First-principles data

We ran r2SCAN on a random solid solution of V<sub>3</sub>Ge<sub>0.75</sub>Al<sub>0.25</sub> (space group Pm-3n) and found that its cell volume per atom is 13.5 A^3/atom.
When Ti3Pd (space group Pm-3n) is calculated with PBEsol, the cell volume per atom is 15.6 A^3/atom.
When tristrontium aluminate (space group I4/mmm) ((100) biaxial strain, ε = -1.2%) is calculated with r2SCAN, the cell volume per atom is 12.8 A^3/atom.
When SrFeCoSi<sub>2</sub> (space group I-4m2) is calculated with PET-OMat-S (machine-learned potential), the cell volume per atom is 16.9 A^3/atom.
We ran r2SCAN on CaRuO<sub>4</sub> (space group Pbcn) and found that its cell volume per atom is 13.2 A^3/atom.
When a random solid solution of Pb<sub>0.491</sub>Ca<sub>0.509</sub>S (space group Fm-3m) is calculated with r2SCAN+rVV10, the cell volume per atom is 24.6 A^3/atom.
We ran GAM on ordered Zn<sub>0.5</sub>Cd<sub>0.5</sub>AsP (space group P1) and found that its cell volume per atom is 23.7 A^3/atom.
We ran AM05 on SiGe7 (space group P-4m2) and found that its cell volume per atom is 22.7 A^3/atom.
When In<sub>6</sub>N<sub>2</sub>PAs<sub>3</sub> (space group P3m1) is calculated with r2SCAN, the cell volume per atom is 23.4 A^3/atom.
We ran r2SCAN on Pd<sub>3</sub>Au<sub>3</sub>Al<sub>2</sub> (space group P-62m) and found that its cell volume per atom is 15.7 A^3/atom.
We ran r2SCAN on Ba<sub>8</sub>Ag<sub>2</sub>In<sub>3</sub> (space group Cmmm) and found that its cell volume per atom is 44.8 A^3/atom.
When HfFeSi (space group P4/nmm) is calculated with HISS, the cell volume per atom is 14.9 A^3/atom.
When ScGaO3 (space group P63cm) is calculated with r2SCAN, the cell volume per atom is 10.9 A^3/atom.
When Ni5BiTe2 (space group I4/mmm) is calculated with r2SCAN+rVV10, the cell volume per atom is 17.5 A^3/atom.
When CoCrS<sub>3</sub> (space group P2<sub>1</sub>/m) is calculated with r2SCAN, the cell volume per atom is 16.3 A^3/atom.
As measured, Ba3Ga2N4 (Pnna) has a volume of 18.23 Å³/atom (diffraction). When Ba3Ga2N4 (space group C2/c) is calculated with r2SCAN, the cell volume per atom is 18.0 A^3/atom.